P63/mmc MoS2(0001) on P-4m2 AlInAs2(112) [zincblende (110)] / r²SCAN+rVV10 / W_sep: 0.248 J/m^2 / shortest distance across the interface: 3.18 Å / interface dipole: 0.116 eV
SrCo3P2 (C2/m) / DFT (r2SCAN) / mean Bader effective charge QB of Sr: 1.36 e / mean Bader effective charge QB of Co: 0.09 e / mean Bader effective charge QB of P: -0.82 e
AgCl4K (C2/c, No. 15) / r²SCAN+rVV10 / principal EFG component Vzz at the K site: 0.92 ×10²¹ V/m² / ηQ(K): 0.05 / size of the K NMR quadrupolar coupling CQ: 1.34 MHz / K NQR frequency ν_NQR (highest line): 0.672 MHz / principal EFG component Vzz at the Ag site: -5.34 ×10²¹ V/m² / ηQ(Ag): 0.40
FeRu3Si4 (Im-3m) / RPA@r²SCAN / mixing energy relative to FeSi and RuSi in the Pm-3m structure: 34.34 meV atom⁻¹
GaIn2N5Y2 (R-3m, No. 166) / CHGNet 0.3.0 (machine-learned potential) / volume per atom: 13.1 Å3/atom
bismuth (I4/mmm, No. 139) / HSE12s / electronic density of states near the Fermi level (within about 0.2 eV): 0.568 states/eV per atom / average vF: 15.65 10⁵ m/s
Ga5InP5Sb (P3m1, No. 156), +2.4% biaxial strain in the (0001) plane / DFT (r2SCAN) / (0001) out-of-plane strain: -0.863 %
amorphous Al0.77Si0.23O0.646N0.646 / r²SCAN+rVV10 (remark: a learned potential made the glass; this method failed its lab check; its conductivities tend to be low) / κAF(600 K): 1.82 W/m·K
Li4WO5 (P-1), Nb on W's site / r²SCAN with HSE06 band edges / 300 K emission peak width (FWHM) for capture of a CBM electron by the 0 charge state: 0.78 eV
CaHf2O6Sr (Imm2, No. 44) / DFT-PBEsol / transverse sound velocity vt of the polycrystalline aggregate: 3.106 km/s / ΘD (elastic): 438.6 K
Hf3N4Sc2 (P-3m1, No. 164) / DFT (r2SCAN) / shear elastic modulus: 144 GPa / Young's modulus: 354 GPa
cubic Laves phase Co2Lu (Fd-3m, No. 227) / PBEsol, at 300 K with vibrations / mean atomic volume at T = 300 K from the PBEsol functional with lattice vibrations: 14.13 Å3/atom; vs experiment: volume 15.06 Å³/atom (diffraction)
TiHf2B6 (P6/mmm) / DFT-PBEsol / resistivity ρ at 300 K: 5.7 micro-ohm cm
C6H12AgN2O8 (P-1), at 4 GPa / DFT (LDA) (remark: doubtful: the average over energy may be far from the value at the Fermi level itself, and can even change the other way) / electronic density of states near the Fermi level (within about 0.4 eV): 0.097 states/eV per atom
NaZnP (P-6m2) / hybrid DFT (HSE06) / K0: 44 GPa
BiTe3Y4 (Cmmm, No. 65) / r²SCAN+rVV10 / optical reflectivity R at 450 nm: 27 % / optical reflectivity R at 550 nm: 23 % / optical reflectivity R at 633 nm: 19 % / optical reflectivity R at 650 nm: 18 %